First-principles data

We ran r²SCAN on MgAg$_{3}$Zn$_{2}$ (Cmmm, orthorhombic) and found that its second-order elastic constant C$_{11}$ is 151 GPa, its second-order elastic constant C$_{12}$ is 34.6 GPa, its second-order elastic constant C$_{13}$ is 82.4 GPa, its second-order elastic constant C$_{22}$ is 156 GPa, its second-order elastic constant C$_{23}$ is 90.7 GPa and its second-order elastic constant C$_{33}$ is 105 GPa.
We ran r²SCAN on the (110) surface of L12 AgAu3 (Pm-3m) and found that its work function φ is 4.8 eV.
We ran r²SCAN on Rh$_{3}$PdZn$_{4}$ (P4/mmm, tetragonal) and found that its distance between the nearest rhodium and zinc atoms is 2.57 Å and its distance between the nearest palladium and zinc atoms is 2.63 Å.
When RbYS$_{2}$ (R-3m, rhombohedral) (at 2 GPa) is calculated with PET-OMAD-S (machine-learned potential), the cell volume per atom is 25 Å^3/atom. In the lab, RbYS2 (R-3m) at ambient pressure shows a volume of 26.95 Å³/atom (302 K, diffraction).
We ran r2SCAN and r2SCAN+rVV10 on W2MoSe4S2 (P3m1) (remark: signs depend on the cell's orientation) and found that its electronic part of the linear electro-optic coefficient r$_{33}$ is 0.59 pm/V, its electronic part of the linear electro-optic coefficient r$_{22}$ is 0.39 pm/V, its electronic part of the linear electro-optic coefficient r$_{51}$ is -0.18 pm/V and its electronic part of the linear electro-optic coefficient r$_{13}$ is -0.07 pm/V.
We ran HSE06 on LiFeO$_{2}$ (lithium iron dioxide) (Pna2$_{1}$, orthorhombic) and found that its maximum absolute local magnetic moment on Fe (atomic-sphere integration) is 3.76 μB. Experimentally, LiFeO2 (tetragonal, I41/amd) has an ordered moment of 4.5 μB (for Fe, 77 K).
We ran TASK on alpha-PbO2-type SnO2 (Pbcn) (-2.4% uniaxial strain along [001]) and found that its E$_{onset}$ (α = 10 μm⁻¹) is 5.141 eV, its power reflection coefficient at 589 nm is 9.083 %, its 589 nm refractive index is 1.863, its k (589 nm) is 0.000, its 193 nm refractive index is 2.078 and its k (193 nm) is 0.315. Measurements on unstrained SnO2 (P42/mnm) find a refractive index of 1.997 (at 589 nm).
When MgHf2Os (Fm-3m) is calculated with r²SCAN, the density is 12.85 g/cc, the decomposition energy ΔE$_{d}$ (compound minus competing phases) is 106 meV/atom, the cohesive energy is 5.92 eV atom⁻¹ and the density of states at the Fermi level is 0.42 per eV per atom.
We ran HSE06 on the silicon-hydrogen pair (Si$_{\mathrm{La}}$–H$_{\mathrm{i}}$) in hexagonal lanthanum sesquioxide (P-3m1, trigonal) and found that its ε(+2/0) − E$_{v}$ is 3.55 eV, its E$_{c}$ − ε(+2/0) is 1.76 eV, its ε(0/−2) − E$_{v}$ is 4.73 eV and its E$_{c}$ − ε(0/−2) is 0.58 eV.
When MgTa$_{2}$(P$_{2}$O$_{7}$)$_{3}$ (P2$_{1}$/c, monoclinic) is calculated with r²SCAN, the bulk modulus B$_{0}$ is 38 GPa.
When V$_{2}$Ni$_{8}$Pt (C2/m, monoclinic) is calculated with r²SCAN, the total spin moment M$_{spin}$ with spin–orbit coupling (SOC) is 2.44 μB per formula unit.
When SrNiIn5 (P4/mmm) is calculated with r²SCAN, the ΔH$_{f}$ is -0.3 eV atom⁻¹.
We ran r²SCAN on Ba2AgTeO6 (Fm-3m) and found that its cell volume per atom is 15 Å^3/atom.
We ran r²SCAN on InAlPSb (R3m, rhombohedral) (+2.4% [1-100] uniaxial strain, lateral dimensions fixed) and found that its min. optical phonon freq. at Γ (imag. as negative) is 34.07 cm-1.
When holes in Mg3(BO3)2 (Pnnm) is calculated with HSE06 + spin-orbit coupling, the peak τ-scaled power factor σS²/τ at 300 K is 19 ×10¹⁰ W/(m K² s), the peak τ-scaled power factor σS²/τ at 600 K is 33 ×10¹⁰ W/(m K² s) and the peak τ-scaled power factor σS²/τ at 900 K is 39 ×10¹⁰ W/(m K² s).
We ran r²SCAN on Cu$_{2}$GaAlO$_{2}$(AsO$_{4}$)$_{2}$ (P2$_{1}$, monoclinic) and found that its conduction-band effective mass is 22.00 mₑ.